Simulation summary

compound  symmetry  case  method  remark  result  lab value
NaCuSO4F  C2/c, No. 15  -  r2SCAN+U  -  mean-field critical temperature 64 K; Curie–Weiss temperature -62 K; bandwidth of spin-wave excitations 33 meV; fastest spin-wave speed 17 km/s; slowest spin-wave velocity vsw 1.3 km/s  -
Ag2Pd4Ni  Cmmm, No. 65  -  r2SCAN meta-GGA  -  Ni magnetic moment 1.12 μ_B  -
ScRuGe  P-62m  (11-21) surface  r2SCAN+rVV10  -  surface energy γ 2.07 J m⁻²  -
AlFe2Nd  Pmma, No. 51  -  r2SCAN meta-GGA  -  cell volume per atom 18.4 Å³ per atom  -
ZrSnF6  P2/c  interstitial H, in the growth that favours it most  r2SCAN+rVV10 with HSE06 band edges  further charges may be stable  ΔHf (EF = E_VBM + Eg/2) 1.46 eV  -
antimony trioxide  Pccn, No. 56  Cu_i, in the growth environment that most promotes this defect  r2SCAN with HSE06 band edges  -  ΔHf (EF = E_VBM + Eg/2) 1.31 eV  -
Ni3La2Si2  P2_1/c, No. 14  -  DFT (PBEsol)  -  rms Fermi velocity 0.19 ×10⁶ m/s; Allen–Dynes logarithmically averaged phonon energy 13 meV; ħω̄_2 18 meV; electron-phonon coupling constant λ times mean square phonon energy 150 meV²; energy below which phonons contribute 50% of the EPC constant λ 12 meV; maximum phonon energy 50 meV  -
CuAl2(101) [I4/mcm] on a GaAs(110) [F-43m] substrate  -  -  r2SCAN+rVV10 with HSE06 band edges  this method failed a lab check: a barrier's change between two metals on one substrate  electron injection barrier 0.58 eV; hole injection barrier 0.73 eV  -
BaNi2P2O8  R-3  -  LDA+U  not the ground state  largest local magnetic moment (spin contribution) 1.710 μ_B  ordered moment = 2 μB (for Ni, 4.2 K, neutron diffraction)
Mo6NaCl13(001) surface  P-1, No. 2  Cl-terminated, with Cl and Cl beneath, from the bulk band edges  r2SCAN+U+rVV10  -  E_vac − E_VBM 6.51 eV  -
Al5Si18C20PN4(110) surface  Pm, No. 6  -  r2SCAN meta-GGA  may be polar  surface energy γ 3.12 J m⁻²  -
Sn4Zn3IrBa2  P-4m2, No. 115  -  r2SCAN meta-GGA  -  avg. Bader vol. (Ba) 27.0 Å³; avg. Bader vol. (Ir) 27.4 Å³; avg. Bader vol. (Zn) 19.3 Å³; avg. Bader vol. (Sn) 27.8 Å³  -
InSb(110) [F-43m]/ZnWO4(111) [P2/c]  -  -  r2SCAN+rVV10  -  work of separation (WoS) 0.395 J m⁻²; minimum interfacial distance 2.17 angstrom; dipole-induced potential shift at the interface -0.810 eV  -
SnLiRbS2  C2/m, No. 12  -  HSE06 hybrid DFT  -  calculated energy gap 2.06 eV  -
SiWO5  Amm2, No. 38  -  r2SCAN meta-GGA  -  average DOS within approximately ±0.2 eV of the Fermi level 0.147 states/eV per atom  -
bismuth  Cmmm, No. 65  -  r2SCAN+rVV10  -  stiffness matrix element C11 78.7 GPa; stiffness matrix element C12 64.3 GPa; stiffness matrix element C13 6.3 GPa; stiffness matrix element C22 80.1 GPa; stiffness matrix element C23 3.4 GPa; stiffness matrix element C33 73.7 GPa  -
FeLaBa2O5  P2_1/c, No. 14  -  r2SCAN+U  -  magnetic moment per atom 0.00 μB/atom  -
CuNi2PdSc4  R-3m, No. 166  +1.5% [0001]/[1-100] shear strain  PET-OMAD-S (machine-learned potential)  -  lowest zone-center optical phonon frequency (negative if imaginary) 78.67 cm-1  -
GaLuO3  P2_1/c, No. 14  -  r2SCANh, of the electrons alone, at long wavelengths  -  index of refraction 1.847; Δn 0.049  -
Ni8PtCo2(001) surface  C2/m, No. 12  film thickness 5.4 Å  r2SCAN meta-GGA  -  mean nearest-neighbor separation 2.398 angstrom; slab thickness d between the centres of the outermost atoms 4.794 angstrom; minimum nearest-neighbour distance 2.359 angstrom  -
Ru3MgY4  P4/mmm, No. 123  99Ru Mössbauer effect  r2SCAN meta-GGA  -  site-averaged isomer shift δIS (rel. to Ru metal) -0.14 mm/s  -
C12H10Cu2N4O8  P2_1/c, No. 14  -  r2SCAN+rVV10  -  shear modulus G 9.3 GPa; Young modulus 23.7 GPa; Poisson's ratio 0.28; density ρ 2.23 g/cm3; hydrostatic bulk modulus 16.2 GPa; Ranganathan–Ostoja-Starzewski anisotropy index 0.87  -
Ga2Ti2Mg  P4/mbm, No. 127  -  r2SCAN meta-GGA  -  Bader partial charge averaged over Mg sites 1.49 e; Bader partial charge averaged over Ti sites 1.05 e; Bader partial charge averaged over Ga sites -1.79 e  -
MnTi2S4  C2/m  -  r2SCAN meta-GGA  -  fractional change in magnetic moment per fractional change in volume 0.85; hydrostatic bulk modulus 69.7 GPa  -
PaSe2I2  C2/m  -  r2SCAN+rVV10  -  ΔHf -1.10 eV/atom  -
RhLaGe  P2_1/c, No. 14  -  r2SCAN meta-GGA  -  stiffness matrix element C44 31.9 GPa; stiffness matrix element C55 18.1 GPa; stiffness matrix element C66 35.2 GPa; stiffness matrix element C15 -11.1 GPa; stiffness matrix element C25 9.5 GPa; stiffness matrix element C35 6.2 GPa  -
Sc3InS6  Cmc21  -  PET-MAD-S 1.6 (machine-learned potential)  -  compression modulus 69 GPa  -
BN(0001) [P6_3/mmc]/AgAuF4(101) [I4/mcm]  -  -  r2SCAN+rVV10  -  work of separation (WoS) 0.20 J m⁻²; minimum interfacial distance 2.70 angstrom; dipole-induced potential shift at the interface -0.80 eV  -
AsS2(-111) surface  P-1, No. 2  AsS-terminated, with S beneath, from the bulk band edges  HSE06 hybrid DFT  -  E_vac − E_VBM 5.94 eV  -
Ca on GaSb(110)  -  -  r2SCAN meta-GGA  -  interface energy -2.70 J m⁻²  -
Fr2Rb2OAt2  I4/mmm  -  r2SCAN+rVV10  -  electron density-of-states effective mass 0.27 m₀; CB effective density of states at 300 K 3.6e+18 per cm³; energy separation to the next conduction band 1.02 eV; mh* 2.0 m₀; density of states effective mass of holes 6.7 m₀; Nv at 300 K 4.3e+20 per cm³  -
Ti3PbO7  P2_1/m, No. 11  -  r2SCAN meta-GGA  -  specific heat at constant volume at 298 K 0.455 J g⁻¹ K⁻¹  -